First-principles data

Compound  Space group  Theory  Result  experiment
orthorhombic Cu5RuY6  Cmmm  r2SCAN  energy above the hull (EAH) 18 meV/atom; E_coh 4.46 eV atom⁻¹; density of states at the Fermi level 0.68 per eV per atom; unrenormalised electronic heat capacity coefficient 19.1 mJ/(mol K²); mass per unit volume 6.40 g/cm3  -
tetragonal Zn2Pd9W  P4/mmm  r2SCAN  energy above the hull (EAH) 35 meV/atom; E_coh 4.24 eV atom⁻¹; density of states at the Fermi level 0.58 per eV per atom; unrenormalised electronic heat capacity coefficient 16.4 mJ/(mol K²); mass per unit volume 12.01 g/cm3; ΔE_f with SOC -0.252 eV atom⁻¹  -
Ti4AsN2  Cmcm  r2SCAN  energy above the hull (EAH) 61 meV/atom; E_coh 5.95 eV atom⁻¹; density of states at the Fermi level 0.46 per eV per atom; unrenormalised electronic heat capacity coefficient 7.63 mJ/(mol K²); mass per unit volume 5.68 g/cm3  -
orthorhombic Ti3ScN4  Cmmm  PBEsol+DMFT at 600 K with a fixed double counting  magnetic-ion contribution to the states at the poorer edge of the DMFT gap (0 if there is no gap or a wide band sets it) 0.00 %; electronic heat capacity coefficient by DMFT 8.96 mJ/(mol K²)  -
H-type lanthanum pyrosilicate (La2Si2O7)  P-1  r2SCAN  V(300 K) 13.41 Å3/atom; density ρ at room temperature 5.02 g/cm3; bulk modulus without zero-point or thermal effects 80 GPa; bulk modulus at 0 K 78 GPa; bulk modulus at room temperature 76 GPa; isobaric heat capacity at room temperature 195 J/(mol K)  volume = 13.17 Å³/atom (diffraction); La2Si2O7 (monoclinic, P21/c): density = 4.85 g/cm³
ScGa3  R-3m  r2SCAN  energy above the hull (EAH) 26 meV/atom; E_coh 3.62 eV atom⁻¹; density of states at the Fermi level 0.26 per eV per atom; unrenormalised electronic heat capacity coefficient 2.48 mJ/(mol K²); mass per unit volume 6.21 g/cm3  ScGa3 (Pm-3m): Sommerfeld coefficient = 7.04 mJ/(mol K²) (below 8 K, from the heat capacity, on a single crystal)
orthorhombic IrSc3O  Cmcm  r2SCAN  energy above the hull (EAH) 40 meV/atom; E_coh 6.19 eV atom⁻¹; density of states at the Fermi level 0.68 per eV per atom; unrenormalised electronic heat capacity coefficient 8.00 mJ/(mol K²); mass per unit volume 7.07 g/cm3; ΔE_f with SOC -1.778 eV atom⁻¹  -
Cs2Ag2ZrTe4  C222  r²SCAN+rVV10  C_V at 50 K 135.0 J/(mol K); C_V at 100 K 188.1 J/(mol K); C_V at 200 K 213.3 J/(mol K); C_V at 298 K 219.6 J/(mol K); C_V at 600 K 223.2 J/(mol K); C_V at 1000 K 224.1 J/(mol K)  -